Simulation summary

According to DFT-r2SCAN, Ta4Co4Ir5 [I4/m] has a ΔE_hull of 31 meV atom⁻¹, a cohesive energy Ec of 7.08 eV/atom, a density of states at the Fermi level of 0.28 per eV per atom, a bare linear specific-heat coefficient γb of 8.6 mJ/(mol K²), a density of 17.05 g/cm^3 and a ΔEf with SOC of -0.443 eV/atom. At the r2SCAN, harmonic, at constant volume level, TiNi8Ga3 [Pmma] shows a r2SCAN harmonic phonon heat capacity at 298 K of 277 J/(mol K). At the r2SCAN+rVV10 level, FrCr5Te8 [C2/m] shows a ΔE_hull of 0.0 meV atom⁻¹, a density of states at the Fermi level of 0.20 per eV per atom, a bare linear specific-heat coefficient γb of 6.7 mJ/(mol K²), a density of 6.44 g/cm^3 and a ΔEf with SOC of -0.579 eV/atom. At the DFT-r2SCAN level, V3PtN [Pm-3m] shows a lowest ω_opt(Γ) (< 0 if imaginary) of 148.4 cm⁻¹, a mean coefficient of linear thermal expansion at T = 300 K of 7.289 ×10⁻⁶ K⁻¹, a heat-capacity-weighted average of the mode Grüneisen parameters at 300 K of 1.985, a heat capacity Cp at 300 K of 108.20 J/(mol K) and a S_298.15 of 133.00 J/(mol K). At the DFT-r2SCAN level, ThFe5P3 [Pnma] shows a ΔE_hull of 63 meV atom⁻¹, a cohesive energy Ec of 4.94 eV/atom, a density of states at the Fermi level of 0.49 per eV per atom, a bare linear specific-heat coefficient γb of 10.35 mJ/(mol K²), a density of 8.09 g/cm^3 and a ΔEf with SOC of -0.556 eV/atom. At the PBEsol+DMFT level, RuPb2 [P42/mnm] shows a Sommerfeld constant of 3.081 mJ/(mol K²). Experimentally, RbI (Fm-3m) has a linear thermal expansion coefficient of 39.2 10⁻⁶/K (283 K), a linear thermal expansion coefficient of 38 10⁻⁶/K (295 K, compiled room-temperature measurements) and a heat capacity of 53.2 J/(mol K) (298.15 K, evaluated compilation). Experimentally, RbI (NaCl type, Fm-3m) has a linear thermal expansion coefficient of 42 10⁻⁶/K. Experimentally, RbI (rock salt, Fm-3m) has a Grüneisen parameter of 1.487 (single crystal, 295 K). At the DFT-r2SCAN level, rubidium iodide (RbI) [P63/mmc] shows a lowest ω_opt(Γ) (< 0 if imaginary) of 48.29 cm⁻¹, a mean coefficient of linear thermal expansion at T = 300 K of 38.75 ×10⁻⁶ K⁻¹, an α⊥c(300 K) of 39.67 ×10⁻⁶ K⁻¹, a linear thermal expansivity along c at 300 K of 36.91 ×10⁻⁶ K⁻¹, a heat-capacity-weighted average of the mode Grüneisen parameters at 300 K of 1.552 and a heat capacity Cp at 300 K of 52.22 J/(mol K). At the DFT-r2SCAN level, MgAu5Bi [P4/mmm] shows a ΔE_hull of 60 meV atom⁻¹, a cohesive energy Ec of 3.20 eV/atom, a density of states at the Fermi level of 0.30 per eV per atom, a bare linear specific-heat coefficient γb of 4.97 mJ/(mol K²), a density of 14.23 g/cm^3 and a ΔEf with SOC of -0.169 eV/atom. At the DFT-r2SCAN level, Sr2Ag2Al [C2/m] shows a ΔE_hull of 32 meV atom⁻¹, a cohesive energy Ec of 2.85 eV/atom, a density of states at the Fermi level of 0.61 per eV per atom, a bare linear specific-heat coefficient γb of 7.15 mJ/(mol K²) and a density of 4.96 g/cm^3. At the DFT-r2SCAN level, BaMg2GaSi [I4mm] shows a ΔE_hull of 0.0 meV atom⁻¹, a cohesive energy Ec of 3.00 eV/atom, a density of states at the Fermi level of 0.30 per eV per atom, a bare linear specific-heat coefficient γb of 3.60 mJ/(mol K²) and a density of 3.80 g/cm^3. At the PBEsol+DMFT level, a (10-11)-oriented surface of CoNi [P-3m1] (t_film = 4.1 Å) shows a Sommerfeld constant of 43.38 mJ/(mol K²). According to r2SCAN+U, CoU2O6 [P321] has a heat capacity at 50 K and constant volume of 31.5 J/(mol K), a heat capacity at 100 K and constant volume of 83.7 J/(mol K), a heat capacity at 200 K and constant volume of 154.8 J/(mol K), a heat capacity at 298 K and constant volume of 185.4 J/(mol K), a heat capacity at 600 K and constant volume of 213.3 J/(mol K) and a heat capacity at 1000 K and constant volume of 220.5 J/(mol K).